Calculated properties

crystal  space group  case  theory  remark  result  experiment
YZr2NiCu2Al3  Amm2  -  r2SCAN  -  field gradient Vzz (Ni) -2.56 ×10²¹ V/m²; field gradient's asymmetry (Ni) 0.57; quadrupole coupling size (Ni) 10.0 MHz; highest NQR line (Ni) 5.28 MHz; field gradient Vzz (Cu) -2.10 ×10²¹ V/m²; field gradient's asymmetry (Cu) 0.64  -
Sr2NiPd3Ga4  P-4m2  -  r2SCAN  -  states at the Fermi level per eV per atom of its element (Sr 4d) 0.40; states at the Fermi level per eV per atom of its element (Ni 3d) 0.72; states at the Fermi level per eV per atom of its element (Pd 4d) 0.23; states at the Fermi level per eV per atom of its element (Ga 4s) 0.070; states at the Fermi level per eV per atom of its element (Ga 4p) 0.53  -
PrPdSb  P63/mmc  -  r2SCAN  -  absorption of a small sphere in water (400 to 700 nm) 15 μm²/μm³; absorption of a small sphere in water (700 to 1350 nm) 3.3 μm²/μm³  -
KSn2As2  R-3m  -  LDA  -  density of states within about 0.2 eV of the Fermi level 0.354 states/eV per atom  -
Dy2SnS5  Pbam  300 K  r2SCAN  -  cubic forces at classical thermal displacements percent of harmonic 17; four phonon percent of heat carrying phonons scattering 5; tunnelling percent of conductivity 6  -
Sr2Cu2ZnO2S2  I4/mmm  p-type conduction  r2SCAN+SOC  -  highest power factor over relaxation time (300 K) 7.0 ×10¹⁰ W/(m K² s); highest power factor over relaxation time (600 K) 20 ×10¹⁰ W/(m K² s); highest power factor over relaxation time (900 K) 36 ×10¹⁰ W/(m K² s)  -
CaPd4InSn2  R-3m  -  r2SCAN  -  energy of formation -0.60 eV/atom  -
EuGa2Se4  Fddd  -  vdW-DF3-opt2  -  energy of formation -1.02 eV/atom  -
TaFe4Rh  F-43m  -  r2SCAN  -  volume 12.9 Å³/atom  -
baryte (BaSO4)  -  -  r2SCAN  -  static permittivity 11.0  static permittivity = 7.65 (barite, single crystal, principal axis 1)
Cd2Zn3STe4  R3m  -  HSE06  -  volume 29.5 Å³/atom  -
CoNb3Te8  P-6m2  -  r2SCAN+rVV10  -  magnetisation 0.032 T; spin polarisation at Fermi level -9 %  -
C9H12N2O5  P21  -  r2SCAN+rVV10  -  mean Bader charge (C) 0.25 e; mean Bader charge (H) 0.28 e; mean Bader charge (O) -0.97 e; mean Bader charge (N) -0.40 e  -
Sc2S3  P-1  Zn on Sc's site, site 2i at 0.33 0.33 0, in the growth that favours it most  r2SCAN with HSE06 band edges  further charges may be stable  formation energy with Fermi level at valence band top (charge +1) 1.62 eV; formation energy with Fermi level at valence band top (charge -1) 2.10 eV  -
SrHg2O2Cl2  P21/c  chlorine vacancy, 4e site (0.46, 0.6, 0.11)  r2SCAN with HSE06 band edges  -  unpaired electrons (charge +1) 0.00; unpaired electrons (charge 0) 1; unpaired electrons (charge -1) 0.00  -
TaPt3Al2  P4/mmm  -  r2SCAN  -  states at the Fermi level 0.54 per eV per atom  -
Hf2ZrRh3  P4/mmm  -  r2SCAN  -  energy of formation -0.86 eV/atom  -
ordered Mg0.75Zn0.25O  C2/m  -  r2SCAN  -  calculated band gap 4.07 eV  -
CoB  Pnma  +1.5% isotropic strain within the (010) plane  PBEsol  -  volume 7.6 Å³/atom  unstrained CoB (Pnma): volume = 7.86 Å³/atom (diffraction)
Hf7Mn2  C2/m  -  TM  doubtful: it includes the strain energy of another functional's geometry  energy of formation -0.06 eV/atom  -
C18H16ClN2OP  P-1  -  r2SCAN+rVV10  -  calculated least direct gap 2.92 eV  -
MgHf2Nb  P4/mmm  -  r2SCAN  -  mean Bader basin volume (Mg) 9.1 Å³; mean Bader basin volume (Hf) 25.3 Å³; mean Bader basin volume (Nb) 24.6 Å³  -
RbGdHgS3  Cmcm  -  r2SCAN+rVV10  -  distance to the next valence band of its spin 0.00 eV  -
Sc8Ag  I4/mmm  -  r2SCAN  -  mean Bader charge (Ag) -2.26 e  -
ordered Mg0.5Zn0.5Se  I-42d  -  r2SCAN+rVV10  -  electron mass (in the ab plane) 0.18 m_e; electron mass (along c) 0.18 m_e  -
Sc2ZrCo9  R-3m  -  r2SCAN  -  volume 13.2 Å³/atom  -
CsReOF6  P21/c  -  r2SCAN  -  bulk over shear modulus 2.12; longitudinal sound speed 2.24 km/s; transverse sound speed 1.21 km/s; mean sound speed 1.35 km/s; Debye temperature 156 K; minimum lattice thermal conductivity 0.39 W/(m K)  -
Cs4SiGeS6  Cm  at 4 GPa  HSE06  -  lowest optical phonon at the zone centre (negative if imaginary) 24.17 cm⁻¹  -
Y2ScN3  P-3m1  native yttrium interstitial  HSE06  further charges may be stable  transition level above valence band (+3/+2) 0.99 eV; transition level below conduction band (+3/+2) 0.00 eV; transition level above valence band (+2/+1) 0.99 eV; transition level below conduction band (+2/+1) 0.00 eV; transition level above valence band (+1/0) 0.99 eV; transition level below conduction band (+1/0) 0.00 eV  -
Ba2InNbO6  Fm-3m  at 600 K  r2SCAN  -  cubic forces at classical thermal displacements percent of harmonic 21; four phonon percent of heat carrying phonons scattering 22; tunnelling percent of conductivity 20  -
Cs2PtNpO6  I4/mmm  -  r2SCAN  -  energy above hull 79 meV/atom; cohesive energy 4.84 eV/atom; density 7.02 g/cm³; formation energy with spin-orbit coupling -2.029 eV/atom  -
Ta2Si  I4/mcm  +1.5% isotropic strain within the (001) plane  PBEsol  -  lowest optical phonon at the zone centre (negative if imaginary) 109.4 cm⁻¹  -